As measured, NaNCO (R3m) has a volume of 13.93 Å³/atom (diffraction). At the LDA level, NaNCO [R3m] shows a volume of 12.9 Å³/atom.
Experimentally, SiC (F-43m) has a volume of 10.35 Å³/atom (diffraction). According to r²SCAN, 3C-SiC has a volume of 10.4 Å³/atom.
When RbCl (Fm-3m) is measured, the volume is 35.63 Å³/atom (diffraction). At the r2SCAN+rVV10 level, RbCl [Pm-3m] shows a volume of 29.3 Å³/atom.
At the rev-vdW-DF2 level, (HF)3(NO2F) [P1] shows a volume of 12.6 Å³/atom.
In the lab, AuCu (P4/mmm) shows a volume of 14.39 Å³/atom (diffraction). At the r²SCAN level, L10 AuCu [P4/mmm] shows a volume of 14.6 Å³/atom.
According to r²SCAN, Rb2KTaSe4 [P-1] (spin polarisation off) has a volume of 38.1 Å³/atom.
In the lab, TiH2 (Fm-3m) shows a volume of 7.42 Å³/atom (diffraction). At the r²SCAN level, TiH2 [P4_2/mnm] shows a volume of 8.2 Å³/atom.
According to PET-OMat-S (machine-learned potential), CdHgZn3S5 [R3m] has a volume of 22.6 Å³/atom.
At the r2SCAN+U level, ZnMn6O7 [R-3] shows a volume of 10.8 Å³/atom.
At the PET-OMAD-S (machine-learned potential) level, Co3OsAl4 [Im-3m] shows a volume of 11.9 Å³/atom.
According to r2SCAN+U, SrNiCo2O6 [C2/m] has a volume of 11.8 Å³/atom.
According to r²SCAN, B2NAs [P-4m2] (-1% biaxial strain in the (100) plane) has a volume of 9.4 Å³/atom.
At the PET-OMAD-S (machine-learned potential) level, InAlNSb [P3m1] shows a volume of 21.4 Å³/atom.
According to r²SCAN, Zn(BH4)2 [I4_122] has a volume of 13.1 Å³/atom.
According to r²SCAN, NaFeAs [P4/nmm] has a volume of 18.9 Å³/atom.
At the GGA-PBEsol level, MgCd2Te3 [I-4m2] shows a volume of 33.9 Å³/atom.
According to r²SCAN, LiPdRhF6 [P-31c] has a volume of 11.8 Å³/atom.
At the r2SCAN+rVV10 level, Ca3Cu2Pb2As4 [P-3m1] shows a volume of 23.8 Å³/atom.
At the LDA level, CdHgTe2 [R3m] shows a volume of 32.9 Å³/atom.
Experimentally, Pt2Si (I4/mmm) has a volume of 15.49 Å³/atom (diffraction). At the GGA-PBE level, Pt2Si [I4/mmm] shows a volume of 15.8 Å³/atom.
At the r2SCAN+D4 level, P3O4F5 [P1] shows a volume of 14.4 Å³/atom.
According to r2SCAN+U, Ca5Mn4O10 [C2/m] has a volume of 12.8 Å³/atom.
At the r2SCAN+rVV10 level, KBaGaTe5 [I4/mcm] shows a volume of 32.4 Å³/atom.
At the r2SCAN+U+rVV10 level, Be2MnF6 [C2/c] shows a volume of 11.6 Å³/atom.
According to r²SCAN, BaMn2(PO4)2 [P-3] has a volume of 15.9 Å³/atom.
As measured, Al2Cu (I4/mcm) has a volume of 14.96 Å³/atom (diffraction). According to LDA, Al2Cu [P-3m1] has a volume of 13.9 Å³/atom.
According to r2SCAN+rVV10, Ta2CCl2 [P-3m1] has a volume of 16.9 Å³/atom.
At the GGA-PBE level, KB2H7 [I-4] shows a volume of 11.3 Å³/atom.
As measured, AgInTe2 (I-42d) has a volume of 33.02 Å³/atom (diffraction). At the r2SCAN+rVV10 level, AgInTe2 [Pna21] shows a volume of 33.5 Å³/atom.
Measurements on LiAg2Sn (Fm-3m) find a volume of 17.90 Å³/atom (293 K, diffraction). According to r²SCAN, LiAg2Sn [P4/mmm] has a volume of 18.2 Å³/atom.
When RbI (Fm-3m) at ambient pressure is measured, the volume is 49.21 Å³/atom (diffraction). According to PET-OMAD-S (machine-learned potential), rock-salt RbI [Fm-3m] (under 4 GPa) has a volume of 39.2 Å³/atom.
When unstrained KYS2 (R-3m) is measured, the volume is 25.54 Å³/atom (293 K, diffraction). At the GGA-PBEsol level, KYS2 [R-3m] (+0.75% biaxial strain in the (0001) plane) shows a volume of 25.2 Å³/atom.